Simulation summary

r2SCAN+U predicts that Sn2CeCsBr8 (space group P-1, triclinic) has a total magnetic moment per atom of 0.08 Bohr magnetons per atom.
r2SCAN predicts that SrTiO3 (space group R3m) has a total magnetic moment per atom of 0.00 Bohr magnetons per atom.
HSE06 predicts that a (100)-oriented surface of PdRhFe (space group P4/nmm, tetragonal) (5.4 Å thick) has a total magnetic moment per atom of 1.63 Bohr magnetons per atom.
r2SCAN+rVV10 gives HfCs2Te3 (space group P21/c, monoclinic) a total magnetic moment per atom of 0.00 Bohr magnetons per atom.
r2SCAN gives HfTi4Bi (space group C2/m) a total magnetic moment per atom of 0.00 Bohr magnetons per atom.
r2SCAN predicts that ordered Na0.75Li0.25CdAlP2 (space group P1, triclinic) has a total magnetic moment per atom of 0.00 Bohr magnetons per atom.
r2SCAN+rVV10 predicts that U2Cs5S4AtCl8 (space group Immm, orthorhombic) has a total magnetic moment per atom of 0.00 Bohr magnetons per atom.
MS-PBEl gives SnMn3 (space group Pm-3m, cubic) (remark: not the ground state) a total magnetic moment per atom of 2.37 Bohr magnetons per atom.
HSE06 gives Cu3Ba2O4Cl2 (space group I4/mmm, tetragonal) a total magnetic moment per atom of 0.09 Bohr magnetons per atom.
r2SCAN+U predicts that α-copper(II) orthovanadate has a total magnetic moment per atom of 0.00 Bohr magnetons per atom.
r2SCAN predicts that GaNi6Si (space group Fm-3m, cubic) has a total magnetic moment per atom of 0.16 Bohr magnetons per atom.
r2SCAN+rVV10 predicts that AgCo7 (space group Fm-3m, cubic) has a total magnetic moment per atom of 1.64 Bohr magnetons per atom.
r2SCAN+rVV10 predicts that Zn2Al2PN5 (space group P1) has a total magnetic moment per atom of 0.00 Bohr magnetons per atom.
r2SCAN+rVV10 gives SnAlCuSe4 (space group I-4, tetragonal) a total magnetic moment per atom of 0.00 Bohr magnetons per atom.
r2SCAN predicts that AlZnFe6 (space group Amm2, orthorhombic) has a total magnetic moment per atom of 1.93 Bohr magnetons per atom.
r2SCAN+U gives NaCuSO4F (space group C2/c, monoclinic) a total magnetic moment per atom of 0.00 Bohr magnetons per atom.
MS-PBEl predicts that GaNiFe2 inverse Heusler alloy has a total magnetic moment per atom of 1.25 Bohr magnetons per atom. In experiments on it, the saturation moment per atom is 1.222 μB (inverse Heusler, Hg2CuTi type, SQUID magnetometry).
r2SCAN gives Y2ScNi (space group Pnma) a total magnetic moment per atom of 0.00 Bohr magnetons per atom.
r2SCAN gives Rb3Ru2O8 (space group R-3m) a total magnetic moment per atom of 0.23 Bohr magnetons per atom.
r2SCAN+U gives Cr3KF9 (space group Amm2, orthorhombic) a total magnetic moment per atom of 0.77 Bohr magnetons per atom.
AM05 predicts that YMnSb2 (space group P4/nmm) has a total magnetic moment per atom of 0.00 Bohr magnetons per atom.
r2SCAN predicts that Na4Rh3VS8 (space group R-3m) has a total magnetic moment per atom of 0.00 Bohr magnetons per atom.
r2SCAN+rVV10 predicts that Bi4U3 (space group I-43d, cubic) has a total magnetic moment per atom of 0.00 Bohr magnetons per atom. In the lab, Bi4U3 (I-43d) shows a saturation moment per atom of 0.686 μB (Th3P4 type).
r2SCAN predicts that PaCu2Ba2S5 (space group C2/m, monoclinic) has a total magnetic moment per atom of 0.00 Bohr magnetons per atom.
HISS predicts that ordered CoPdGe0.5Si0.5 (space group P4mm, tetragonal) has a total magnetic moment per atom of 0.65 Bohr magnetons per atom.
PBEsol+SOC predicts that CoO (space group P42/mmc) has a total magnetic moment per atom of 0.23 Bohr magnetons per atom.
r2SCAN gives Na3NpO4(OH)2·2H2O (space group P21/c, monoclinic) a total magnetic moment per atom of 0.00 Bohr magnetons per atom.
r2SCAN predicts that ordered In0.5Al0.5Cl2 (space group C2/c, monoclinic) has a total magnetic moment per atom of 0.00 Bohr magnetons per atom.
r2SCAN+rVV10 gives UY3K4Te8 (space group R-3m, rhombohedral) a total magnetic moment per atom of 0.19 Bohr magnetons per atom.
LDA (VWN) predicts that Ti3Ru (space group Fm-3m) has a total magnetic moment per atom of 0.00 Bohr magnetons per atom.
r2SCAN gives Zr2CoCuZn (space group P21/m) a total magnetic moment per atom of 0.00 Bohr magnetons per atom.
r2SCAN predicts that Cr3Si-type PtMo3 has a total magnetic moment per atom of 0.00 Bohr magnetons per atom.